Simulation summary

Bi$_{2}$MgSc (R3m); r2SCAN+rVV10; magnitude of the Mg quadrupole coupling constant: 2.87 MHz; highest pure quadrupole resonance frequency of magnesium: 0.861 MHz
Ba2NiPt6Si (R-3m); DFT-r2SCAN; ε″ (interband, 3 eV): 13; ε″ (interband, 5 eV): 5.4
epsilon-silver vanadium oxide; DFT-r2SCAN; electron polaron coupling constant α: 3.10; electron-polaron binding energy E$_{b}$: 185 meV; hole Fröhlich coupling constant: 3.14; binding energy of the hole polaron: 198 meV
InN (F-43m), N on In's site, in equilibrium with the phases into which the crystal would decompose; r2SCAN with HSE06 band edges; formation energy (charge +2, Fermi level at VBM): 4.90 eV; formation energy (charge +1, Fermi level at VBM): 5.35 eV; formation energy (charge 0, Fermi level at VBM): 5.81 eV
orthorhombic CaHfO3 (Pnma), (010) surface, ending in CaO over O, from the bulk band edges; DFT-r2SCAN; VBM depth below vacuum: 4.91 eV
H$_{14}$B$_{12}$O$_{12}$ (P2$_{1}$/c); r2SCAN+rVV10; cell volume per atom: 7.2 Å^3/atom; vs experiment: volume = 7.51 Å³/atom (293 K, diffraction)
SrAuGa2Al (Imm2); DFT-r2SCAN; Re ε$_{r}$ at 633 nm wavelength: -6.8; ε$_{2}$ at 633 nm: 23
Li2InBi (Fm-3m), (111) surface; DFT-r2SCAN (remark: on (111), O next to Li, H to Bi); r2SCAN H$_{2}$O* dissociation barrier: 0.66 eV; energy of dissociatively adsorbed H$_{2}$O with adjacent fragments, using the r²SCAN functional: -0.45 eV; E$_{TS}$ for H$_{2}$O dissociation in r2SCAN: -0.063 eV
SnZn$_{3}$Mg$_{2}$ (P6$_{3}$/mmc), recoil-free γ-ray resonance absorption by tin-119; DFT-r2SCAN; Sn isomer shift relative to CaSnO$_{3}$ or SnO$_{2}$: 2.13 mm/s; Sn Mössbauer ΔE$_{Q}$: -1.52 mm/s; electric field gradient V$_{zz}$ at Sn: 18.3 ×10²¹ V/m²; η$_{Q}$(Sn): 0.00
NiVNb$_{2}$ (Ama2), +1.6% uniaxial strain along [010], other dimensions held; r2SCAN+SOC; mean density of states in a window of roughly ±0.2 eV centred on E$_{F}$: 1.300 states/eV per atom
monoclinic SSc2SeTe (P21/m, no. 11); vdW-DF2; hole conductivity effective mass (directional harmonic mean): 0.430 m0
rhombohedral aluminum carbide, -4.5% uniaxial strain along [1-100], other dimensions held; DFT-PBEsol; strain energy per atom: 26.14 meV/atom; axial stress under uniaxial loading (tensile positive): -16.57 GPa